Calculated properties

When (NH4)2PO3F·H2O (space group P21/c) is calculated with r²SCAN+rVV10, the m<sub>h</sub> at 2° to [100] is 26 mₑ.
When Al<sub>4</sub>As<sub>2</sub>O<sub>9</sub> (space group Pbam, No. 55) is calculated with r²SCAN, the mean on-site force constant Φ<sub>ii</sub> of Al is 382 N/m, the mean on-site force constant Φ<sub>ii</sub> of As is 370 N/m and the mean on-site force constant Φ<sub>ii</sub> of O is 284 N/m.
We ran r²SCAN on lanthanum sesquioxide (space group Pnma, No. 62) (ε<sub>biax</sub> = +1% in the (100) plane) and found that its mean atomic volume is 16 Å³/atom. When unstrained La2O3 (Ia-3) is measured, the volume is 18.62 Å³/atom (diffraction).
We ran r²SCAN on YNiRh<sub>2</sub>B (space group P4/mmm, No. 123) and found that its shear modulus μ is 82.4 GPa, its Young's modulus E is 215 GPa, its transverse contraction ratio is 0.31, its crystal density is 8.71 g/cm3, its bulk modulus −V(∂P/∂V) is 186 GPa and its universal anisotropy index A^U is 0.37.
When Ba<sub>2</sub>Si<sub>5</sub>N<sub>8</sub> (space group Pmn2<sub>1</sub>, No. 31) (evaluated at temperature T = 600 K) is calculated with r²SCAN, the median mean free path (MFP) of heat-conducting phonons is 26 nm, the thermal-conductivity-weighted median phonon group velocity is 3.4 km/s and the median relaxation time of heat-carrying phonons is 9.5 ps.
We ran r²SCAN on Sc3CoSn2 (space group Pnma) and found that its Sc 3d electron count per atom (filled states) is 1.9, its occupied Sc 3d band centre relative to E<sub>F</sub> is -1.70 eV, its Co 3d electron count per atom (filled states) is 7.9, its occupied Co 3d band centre relative to E<sub>F</sub> is -1.91 eV, its Sn 5s electron count per atom (filled states) is 1.4 and its occupied Sn 5s band centre relative to E<sub>F</sub> is -7.85 eV.
When BaSiAs<sub>3</sub> (space group P1, No. 1) is calculated with r²SCAN+rVV10, the ⟨V<sub>Bader</sub>⟩(Ba) is 28.8 Å^3, the ⟨V<sub>Bader</sub>⟩(Si) is 13.1 Å^3 and the ⟨V<sub>Bader</sub>⟩(As) is 31.8 Å^3.
We ran r²SCAN+rVV10 on cubic GaN(110)/orthorhombic BeSiN<sub>2</sub>(010) and found that its W<sub>sep</sub> is 1.83 J m⁻², its d<sub>min</sub> (film–substrate) is 1.80 Å and its interface dipole barrier is 0.0311 eV.
When CaMg<sub>2</sub>Cu<sub>2</sub> (space group P-1, No. 2) is calculated with r²SCAN, the B<sub>0</sub> is 46 GPa.
When C<sub>6</sub>H<sub>4</sub>CsNO<sub>3</sub> (space group P2<sub>1</sub>/c, No. 14) is calculated with r²SCAN+rVV10, the shear modulus μ is 6.5 GPa, the Young's modulus E is 17.5 GPa, the transverse contraction ratio is 0.35, the crystal density is 2.48 g/cm3, the bulk modulus −V(∂P/∂V) is 17.2 GPa and the universal anisotropy index A^U is 2.6.
When substitutional Er on the Ga site (Er<sub>Ga</sub>) in quartz-type gallium(III) arsenate is calculated with r²SCAN with HSE06 band edges (remark: 4f levels left out), the trap level E<sub>t</sub> − E<sub>v</sub> (1+/0) is 1.28 eV and the trap depth E<sub>c</sub> − E<sub>t</sub> (1+/0) is 4.13 eV.
When BaGa (space group P-1, No. 2) is calculated with r²SCAN, the d<sub>NN</sub>(Ga–Ga) is 2.59 Å and the distance between the nearest barium and gallium atoms is 3.39 Å.
When Nb<sub>4</sub>Fe<sub>7</sub>Si (space group P-3m1, No. 164) (double counting: fixed, bands: r2scan, kelvin: 600) is calculated with r²SCAN+DMFT at 600 K with a fixed double counting, paramagnetic, the theoretical paramagnetic-phase band gap from dynamical mean-field theory is 0.0 eV, the largest long-lived local moment of the paramagnet along a single axis from dynamical mean-field theory is 0.75 μB and the maximum DMFT instantaneous local moment √⟨m_z²⟩ is 1.92 μB.
When P-4m2 AlInAs2(001) [zincblende (100)] on Cmce LaOS(201) is calculated with r²SCAN+rVV10, the W<sub>sep</sub> is 0.83 J m⁻², the d<sub>min</sub> (film–substrate) is 2.12 Å and the interface dipole barrier is 0.92 eV.
We ran the bands' velocities (r²SCAN, with PBEsol's spin-orbit correction) on Sr<sub>7</sub>Bi<sub>3</sub>O<sub>2</sub> (space group I4/mmm, No. 139) and found that its plasma energy ħω_p calculated with r2SCAN, including any SOC shift is 1.87 eV.
We ran r²SCAN on Sc<sub>4</sub>InC<sub>2</sub>Sb (space group P-6m2, No. 187) and found that its wavelength of the dip in R(λ) is 410 nm and its reflectance R(λ<sub>dip</sub>) is 35 %.